Calculated properties

## NbCo2Al in P4/mmm, no. 123
r2SCAN results
density of states within about 0.2 eV of the Fermi level: 0.654 states/eV per atom
mean Fermi velocity: 4.235 10⁵ m/s

## rock-salt strontium selenide in Fm-3m, no. 225, P = 4 GPa
PBEsol on HSE06 bands+SOC results
electron mobility at 300 K (mean over directions): 71.86 cm²/(V s)
hole mobility at 300 K (mean over directions): 40.69 cm²/(V s)

## Ga3AlO6 in Cm, no. 8, P = 4 GPa
SCAN results
calculated band gap: 3.25 eV
measured: Al0.5Ga1.5O3 (alloy, monoclinic beta, C2/m): band gap = 5.15 eV (film, XPS energy loss onset)

## lonsdaleite (carbon) in P63/mmc, no. 194
PET-OMAD-S (machine-learned potential) results
remark: without LO-TO splitting
top optical phonon: 1279 cm-1
measured: C (diamond, Fd-3m): highest zone-centre phonon = 1331 cm⁻¹ (Raman)

## IrPtCoAl3 in P4mm, no. 99, +0.8% uniaxial deformation along [100]
LDA results
calculated band gap: 0.00 eV

## BAs (boron arsenide) in P63/mmc, no. 194, atomically thin sheet, thickness of 3 layers
vdW-DF-cx results
cleavage energy: 0.40 J/m2

## zinc-blende aluminum arsenide in F-43m, no. 216, P = 4 GPa
LDA results
calculated smallest direct gap: 2.161 eV
measured: AlAs (F-43m) at ambient pressure: smallest direct gap = 3.1 eV (300 K, at Gamma)

## RbN3 in P4/mmm, at 12 GPa
PBEsol results
remark: without LO-TO splitting
top optical phonon: 2269 cm-1
measured: RbN3 (I4/mcm) at ambient pressure: highest zone-centre phonon = 2008 cm⁻¹ (infrared)

## Tc2FeBe3 in P63/mmc, no. 194
r2SCAN results
density: 7.50 g/cm³
cohesive energy: 5.03 eV/atom
states at Fermi level: 0.45 per eV per atom

## CaGaAl in P-6m2, no. 187
r2SCAN results
energy of formation: -0.44 eV/atom

## Ta2MoSn in Fm-3m, no. 225
r2SCAN+rVV10 results
density: 13.46 g/cm³
cohesive energy: 6.37 eV/atom
states at Fermi level: 0.77 per eV per atom

## tr3-calcium disilicide
r2SCAN results
resistivity times mean free path, ρλ (in the basal plane): 50.61 10⁻¹⁶ Ω m²
resistivity times mean free path, ρλ (along c): 48.15 10⁻¹⁶ Ω m²